Computed values

Within r2SCAN meta-GGA, Sr3B2S6 (R-3c) is found to have an average volume per atom of 23.7 A^3/atom. Measurements on Sr3B2S6 (C2/c) find a volume of 23.05 Å³/atom (diffraction). CsSmW2O8 (C2/c) was studied in r2SCAN+rVV10 (remark: 4f moments left out), where its magnetic moment per atom equals 0.00 μB/atom. Within EAM (force field), Mo4W3Ta (Pmmm) is found to have a lowest optical phonon frequency at Γ (imaginary shown as negative) of 94.57 cm^-1. Within r2SCAN meta-GGA, Ni2Si/Si(100), with segregated Ge is found to have a specific interfacial energy of 1.12 J m-2. Ba4SiP4 (P4_2/nmc) was studied in r2SCAN+rVV10 shifted to the HSE06 gap, where its n(E ⊥ c) at 589 nm equals 3.11 and its refractive index at 589 nm for light polarized along c equals 3.25. Within r2SCAN meta-GGA, the (112) Cu2Sr3O5 surface (Immm) (O-terminated, with Cu beneath, from the bulk band edges) is found to have a conduction band minimum below the vacuum level of 4.00 eV. InCuPb2O3S (P4/nmm) was studied in r2SCAN meta-GGA, where its onset of the high-absorption region (α ≥ 10/μm) equals 1.934 eV, its reflectivity R(λ = 589 nm) equals 28.65 %, its refractive index at 589 nm equals 3.195, its 589 nm extinction coefficient equals 0.562, its refractive index at 193 nm equals 1.971 and its 193 nm extinction coefficient equals 1.940. Within r2SCAN meta-GGA, AlY (Cmcm) is found to have a plasma frequency ω_p of 3.23 eV, a Fermi velocity v_F (rms) of 4.00 ×10⁵ m/s, a bulk resistivity × electron mean free path of 19.7 ×10⁻¹⁶ Ω m², a lowest free-carrier plasma energy of 2.71 eV, a Drude plasma energy (maximum over directions) of 3.65 eV and a product of resistivity and electron mean free path along the most favourable axis of 15.3 ×10⁻¹⁶ Ω m². Within r2SCAN+U, Rb3PuO4(OH)2·H2O (P21/c) is found to have a net magnetization of 0.054 T. Strontium replacing cesium (Sr_Cs) in NaCsTe (P4/nmm) (at the defect's most favorable μ limit) was studied in r2SCAN+rVV10 with HSE06 band edges, where its defect formation energy of the +1 charge state for E_F at the valence band edge equals -1.38 eV and its defect formation energy of the 0 charge state for E_F at the valence band edge equals 1.46 eV. Within r2SCAN meta-GGA, Sc4C2Sb (Cmcm) is found to have a stiffness coefficient c44 of 71.4 GPa, a stiffness coefficient c55 of 90.7 GPa and a stiffness coefficient c66 of 85.6 GPa. Within r2SCAN meta-GGA, Pd6Sr2Ge3 (P-62m) is found to have a Re(ε) at 633 nm of -1.2 and an absorptive part ε_2 of the complex permittivity for 633 nm light of 18. Within r2SCAN meta-GGA, ordered Mg0.75Zn0.25O (P-43m) is found to have an energy above the ground-state hull of 107 meV per atom, a cohesive energy of the solid of 4.78 eV atom⁻¹ and a calculated density of 3.55 g/cm^3. ordered Hf0.5Zr1.5Bi (Cmmm) was studied in r2SCAN meta-GGA, where its plasma frequency ω_p equals 3.10 eV, its Fermi velocity v_F (rms) equals 3.56 ×10⁵ m/s, its bulk resistivity × electron mean free path equals 19.4 ×10⁻¹⁶ Ω m², its lowest free-carrier plasma energy equals 2.55 eV, its Drude plasma energy (maximum over directions) equals 3.36 eV and its product of resistivity and electron mean free path along the most favourable axis equals 16.8 ×10⁻¹⁶ Ω m². Pt3FeO8 (P6_3mc) (at T = 600 K) was studied in r2SCAN meta-GGA, where its κ_L along a equals 11 W/m-K, its κ_lat (b axis) equals 11 W/m-K and its lattice part of the thermal conductivity along c equals 4.0 W/m-K. Within PET-OMAD-S (machine-learned potential), Zn3S2Te (R3m) is found to have a modulus of rigidity (Hill average) of 26.98 GPa, a Young's modulus (Voigt–Reuss–Hill average) of 70.77 GPa, a C11 of 100.9 GPa, a C12 of 45.72 GPa, a C13 of 37.74 GPa and a C33 of 120.2 GPa.